First-principles data

According to r2SCAN+rVV10, glassy 43.2Al2O3·40HfO2·16.8La2O3 (remark: a learned potential made the glass) has a mean Born charge (Al) of 2.81 e, a mean Born charge (Hf) of 4.63 e, a mean Born charge (La) of 4.07 e and a mean Born charge (O) of -2.17 e. At the DFT (r2SCAN) level, Pd2PtAl (space group I4/mcm) shows a mean Bader basin volume (Pd) of 16.3 Å³, a mean Bader basin volume (Pt) of 20.1 Å³ and a mean Bader basin volume (Al) of 5.5 Å³. According to GW (G₀W₀@r2SCAN), GeAs2Te4 (space group R-3m) (+2.4% biaxial strain in the (0001) plane) (remark: doubtful) has a calculated band gap of 0.3 eV. At the r2SCAN+U level, MnPO4 (space group Pnma) shows a mean spins with what they induce (Mn) of 4 μB. At the DFT (r2SCAN) level, HfNi2Al5 (space group I4/mmm) shows a volume of 14 Å³ per atom. At the hybrid DFT (HSE06) level, Ca2AuIn (space group P4/mmm) (remark: doubtful: it relaxed to a cell whose proportions differ from the given one's by over 8%) shows a calculated band gap of 0.0 eV. At the r2SCAN+rVV10 level, HfVGa (space group I4/mmm) shows a shear modulus of 66 GPa and a Young's modulus of 169 GPa. At the r2SCAN+rVV10 shifted to the HSE06 gap level, RbGeH2 (space group C2) shows a refractive index at long wavelengths of 1.93, an electronic permittivity of 3.74, a refractive index at 589 nm of 2.08, a birefringence at long wavelengths of 0.285, a birefringence at 589 nm of 0.442 and a Abbe number of 6.9. According to DFT (r2SCAN), MnGaSi (space group I4/mmm) (-1% biaxial strain in the (001) plane) has a strain normal to the (001) plane of 0.665 %. At the HSE06+SOC level, electrons in tetragonal scheelite BiVO4 (space group I41/a) shows a Seebeck coefficient at 300 K (doping 1e+18 per cm³) of -682 μV/K, a Seebeck coefficient at 300 K (doping 1e+19 per cm³) of -484 μV/K, a Seebeck coefficient at 300 K (doping 1e+20 per cm³) of -288 μV/K and a Seebeck coefficient at 300 K (doping 1e+21 per cm³) of -106 μV/K. At the DFT (r2SCAN) level, MgZrN2 (space group R-3m) (at 300 K) shows a lattice thermal conductivity (a) of 18 W/(m K), a lattice thermal conductivity (b) of 18 W/(m K) and a lattice thermal conductivity (c) of 10 W/(m K). At the SCAN+rVV10 level, InGaAlN3 (space group P3m1) (-1% biaxial strain in the (11-20) plane) shows a volume of 12 Å³ per atom. According to r2SCAN+rVV10, glassy 72HfO2·28WO3 (remark: a learned potential made the glass; this method failed its lab check; its conductivities tend to be low) has a Allen-Feldman thermal conductivity at 300 K of 0.671 W/(m K) and a thermal diffusivity at 300 K of 0.294 mm²/s. At the DFT (r2SCAN) level, MnRhPt2 (space group P4/mmm) shows an energy of formation of -0.4 eV per atom. According to r2SCAN+rVV10, BaSn6Bi2 (space group C2/m) has a unscreened plasma energy of free electrons of 3.39 eV, a least unscreened plasma energy over polarisations of 2.32 eV, a lowest plasmon of 12.44 eV, a plasmonic quality −ε1/ε2 at 633 nm of 0.21, a sunlight absorbed by an opaque piece of 35 % and a daylight through a 10 nm film of 14 %. According to DFT (r2SCAN), holes trapped by the film itself in amorphous Ta2O5 (mean over sites) (remark: the same calculation in HSE06 failed its lab check; a learned potential made the glass) has a transition level above valence band (+2/+1) of 0.93 eV, a transition level above valence band (+1/0) of 0.34 eV and a transition level above valence band (+2/0) of 0.63 eV. According to HSE06+D3, Be3SeS2 (space group C2/m) has a volume of 17 Å³ per atom. At the r2SCAN+U+rVV10 shifted to the HSE06 gap level, Ti2I3Br3 (space group P-62m) shows a calculated onset above band gap of 0.11 eV, an onset of direct absorption at 10 per μm of 2.81 eV, a direct absorption at 589 nm of 0.00 per μm and an efficiency of an ideal solar cell 0.5 μm thick by direct absorption of 13.0 %. According to DFT (r2SCAN), β-BiB3O6 (space group P21/c) (remark: without LO-TO splitting) has a top optical phonon of 1448 cm⁻¹. Experimentally, BiB3O6 (C2) has a highest zone-centre phonon of 1484 cm⁻¹ (single crystal, 300 K, polarized infrared reflectivity). At the r2SCAN+rVV10 shifted to the HSE06 gap level, C15H13NO3 (space group P-1) shows a refractive index at long wavelengths of 1.86, an electronic permittivity of 3.46, a refractive index at 589 nm of 1.97, a birefringence at long wavelengths of 0.542, a birefringence at 589 nm of 0.713 and an onset of direct absorption at 1 per μm of 2.56 eV. At the DFT (r2SCAN) level, UCoSi2 (space group Cmcm) shows a volume of 16 Å³ per atom. At the r2SCAN and r2SCAN+rVV10 level, GeI2 (space group R-3m) shows an electronic permittivity of 7.11, an ionic permittivity of 30.5, a refractive index of 2.67, a birefringence of 0.588, a reflectance below the gap of 0.207 and an electronic polarisability of 17.2 Å³ per formula unit. At the DFT (r2SCAN) level, CuSc5S8 (space group F-43m) shows an electronic permittivity of 7.31, an ionic permittivity of 7.31, a refractive index of 2.70, a birefringence of 0.000, a reflectance below the gap of 0.212 and an electronic polarisability of 47.9 Å³ per formula unit. At the DFT (r2SCAN) level, Eu7Cl2F12 (space group P-6) (at 300 K) shows a cubic forces at classical thermal displacements percent of harmonic of 21, a four phonon percent of heat carrying phonons scattering of 15 and a tunnelling percent of conductivity of 26.